r2SCAN run on monoclinic PtIr₂Ni₂ (No. 12), wavelength: 633, thickness: 10 finished: least plasma energy over polarisations = 2.90 eV, ratio of the second-greatest to the greatest of the three principal plasma energies = 0.92, reflectance at 633 nm = 77 %, plasmonic quality −ε1/ε2 at 633 nm = 0.75, lightness L* = 90, redness a* = 0.00
r2SCAN run on orthorhombic GaAg₂Mg₅ (No. 55) finished: elastic constant (C11) = 99.5 GPa, elastic constant (C12) = 29.5 GPa, elastic constant (C13) = 24.1 GPa, elastic constant (C22) = 95.5 GPa, elastic constant (C23) = 50.0 GPa, elastic constant (C33) = 99.0 GPa
r2SCAN with spin–orbit coupling run on orthorhombic Cd₂HgTe₃ (No. 36) (remark: The undoped crystal's own electrons and holes change the coefficient by 10 μV/K or more up to 10¹⁸ per cm³ at 600 K and up to 10¹⁹ at 900 K, and the second set's often at heavier doping and lower temperature too. Those values, of which some even have their sign reversed, hang on the gap, and on giving electrons and holes the same relaxation time. r2SCAN usually makes a gap too narrow. HSE06 gives these bands a gap of 0.76 eV) finished: undoped Seebeck coefficient with scattering by density of states (300 K) = -733 μV/K, undoped Seebeck coefficient with scattering by density of states (600 K) = -355 μV/K, undoped Seebeck coefficient with scattering by density of states (900 K) = -232 μV/K
r2SCAN run on monoclinic VCrMnSe₄ (No. 8), at T = 600 K (remark: metallic, and in good metals electrons carry most of the heat; the lattice part leaves out scattering by electrons, so may be too high) finished: lattice thermal conductivity = 1.6 W/(m K), isotopically pure lattice thermal conductivity = 1.6 W/(m K), lattice thermal conductivity in 100 nm grains = 1.4 W/(m K), lattice thermal diffusivity = 0.81 mm²/s, isochoric heat capacity = 2.02 MJ/(m³ K), heat capacity weighted anharmonic linewidth percent of frequency = 3.9
HSE06 with spin–orbit coupling run on monoclinic ZnH₂Se₂O₈ (No. 14), holes (remark: The holes are so heavy that they may hop rather than move in bands, which the calculation assumes) finished: Seebeck coefficient at 900 K (doping 1e+18 per cm³) = 845 μV/K, Seebeck coefficient at 900 K (doping 1e+19 per cm³) = 647 μV/K, Seebeck coefficient at 900 K (doping 1e+20 per cm³) = 448 μV/K, Seebeck coefficient at 900 K (doping 1e+21 per cm³) = 252 μV/K
r2SCAN run on monoclinic AgPdMg (No. 8) finished: mean interband ε2 from 800 to 2500 nm = 28
r2SCAN+U+rVV10 run on triclinic C₁₄H₂₈CoNa₂O₂₀ (No. 2) finished: nearest neighbours (H–O) = 0.98 Å, nearest neighbours (H–C) = 1.08 Å, nearest neighbours (C–O) = 1.25 Å, nearest neighbours (C–C) = 1.38 Å, nearest neighbours (Co–O) = 2.05 Å, nearest neighbours (Na–O) = 2.31 Å
HSE06 run on orthorhombic triuranium octoxide (No. 65) finished: calculated band gap = 2.6 eV; vs experimental value: U3O8 (Amm2): band gap = 1.89 eV (film, UV-vis spectroscopy)
r2SCAN run on BaW2TeO9 (P21) (remark: signs depend on the cell's orientation) finished: Pockels coefficient (r61) = 0.49 pm/V, Pockels coefficient (r63) = 0.07 pm/V
r2SCAN+rVV10 run on PdTeSe4 (C2/m) finished: lowest optical phonon at the zone centre (negative if imaginary) = 63.02 cm⁻¹
r2SCAN+rVV10 with HSE06 band edges run on tetragonal silver tetraiodomercurate (No. 111), Agᵢ finished: unpaired electrons (charge +1) = 0.00, unpaired electrons (charge 0) = 1, unpaired electrons (charge -1) = 0.00
r2SCAN+U run on CdV2(P2O7)2 (P-1) finished: electrons per atom (filled shells, Cd 4d) = 10, band centre from the valence band top (filled shells, Cd 4d) = -8.30 eV, electrons per atom (filled shells, V 3d) = 3.0, band centre from the valence band top (filled shells, V 3d) = -2.41 eV, electrons per atom (filled shells, P 3p) = 1.0, band centre from the valence band top (filled shells, P 3p) = -7.00 eV
HSE06 run on cubic OsCa₁₅O₁₆ (No. 229) finished: calculated band gap with spin-orbit coupling = 3.00 eV
r2SCAN+rVV10 run on C6H3OP (Pnma) finished: mean Bader charge (C) = -0.48 e, mean Bader charge (P) = 3.53 e, mean Bader charge (O) = -1.50 e
r2SCAN run on WC-type MoN (P-6m2), dilute Cr solute (remark: it replaces Mo; with a chemical potential of 0.0 eV for the replaced atom) finished: heat of solution from its element = -0.56 eV
r2SCAN run on tetragonal Al₄YLa₃ (No. 123) finished: shear modulus = 32.8 GPa, Young's modulus = 81.8 GPa, Poisson ratio = 0.25, density = 4.79 g/cm³, hydrostatic bulk modulus = 54.2 GPa, universal anisotropy index = 2.3